{"formula": "Cmme Pb2OClF(010) on P-4m2 AlInP2(112) [zincblende (110)], fit 4", "xc": "r2SCAN+rVV10", "W_sep [J m⁻²]": 0.604, "closest atomic contact across the interface [Å]": 2.27, "interfacial dipole shift [eV]": -0.466}
{"formula": "S1 Sn2 Te1", "sg": "Pmc21", "case": "substitutional antimony impurity at the tellurium site, on 1 of 8 sublattice sites", "xc": "r²SCAN", "remark": "doubtful", "ΔE_sub [eV]": 1.16}
{"formula": "Ni2 Pt1 Sc4", "sg": "R-3m", "xc": "r²SCAN", "mean net atomic charge of Sc from Bader analysis [e]": 1.46, "mean net atomic charge of Ni from Bader analysis [e]": -1.85, "mean net atomic charge of Pt from Bader analysis [e]": -2.15}
{"formula": "HfNiRhZn", "sg": "F-43m", "xc": "r²SCAN", "ħω_p (intraband, unscreened) [eV]": 5.28, "lowest volume plasmon energy Ep [eV]": 14.74, "percentage of solar radiation absorbed by an opaque slab [%]": 44, "daylight transmittance of a 10 nm film [%]": 34, "⟨ε2^inter⟩ (800–2500 nm)": 24}
{"formula": "Cr1 La1 P2 Ru1", "sg": "I-4m2", "xc": "r²SCAN", "magnetic moment [Bohr magnetons per atom]": 0.00}
{"formula": "Ba5 In4 S7 Te4", "sg": "Imm2", "observed": "a = 4.376, b = 39.11, c = 7.345 Å (293 K, diffraction, on the paper's own axes)", "xc": "HSE06", "a-axis lattice constant [Å]": 4.393, "unit-cell parameter b [Å]": 39.459, "c-axis lattice parameter [Å]": 7.428}
{"formula": "Nb3 O6 Zr1", "sg": "R-3", "case": "p-type carriers", "xc": "r2SCAN + spin-orbit coupling", "remark": "The undoped crystal's own electrons and holes change the coefficient by 10 μV/K or more up to 10¹⁸ per cm³ at 900 K, and the second set's often at heavier doping and lower temperature too. Those values hang on the gap, and on giving electrons and holes the same relaxation time. r2SCAN usually makes a gap too narrow. HSE06 gives these bands a gap of 1.93 eV", "Seebeck coefficient α for a doping density of 1e+18/cm³ at 600 K [uV/K]": 699, "Seebeck coefficient α for a doping density of 1e+19/cm³ at 600 K [uV/K]": 500, "Seebeck coefficient α for a doping density of 1e+20/cm³ at 600 K [uV/K]": 303, "Seebeck coefficient α for a doping density of 1e+21/cm³ at 600 K [uV/K]": 115}
{"formula": "m-HfO2", "case": "hafnium–oxygen divacancy", "xc": "HSE06", "remark": "v_Hf–v_O(-4) may not be converged", "transition level (3−/4−) above Ev [eV]": 5.63, "transition level (3−/4−) below Ec [eV]": 0.06}